First-principles data

We ran r2SCAN+rVV10 with HSE06 band edges on Pmc21 AlInN2(010) [wurtzite (10-10)] on top of Fd-3m Si(100), lattice match 3 and found that its E_v(AlInN2) - E_v(Si) is -1.88 eV and its E_c(AlInN2) - E_c(Si) is -0.478 eV.

When SrNbO2N (alloy, I4/mcm) is measured, the band gap is 1.9 eV (optical absorption edge). When SrNbO2N (strontium niobium oxynitride) (space group P42/mcm, No. 132) is calculated with r2SCAN, the theoretical band-gap energy is 0.57 eV.

When hexagonal antiperovskite Ba3SbN (space group P63/mmc) is calculated with HSE06, the theoretical band-gap energy is 1.43 eV.

We ran r2SCAN+rVV10 on a V(110)/Sr-terminated SrHfO3(010) stack (remark: this method failed a lab check: a work of adhesion's change between two substrates) and found that its W_sep is 1.50 J/m², its effective work of adhesion min(W_sep, 2γ_metal) is 1.50 J/m² and its wetting angle θ is 119 deg.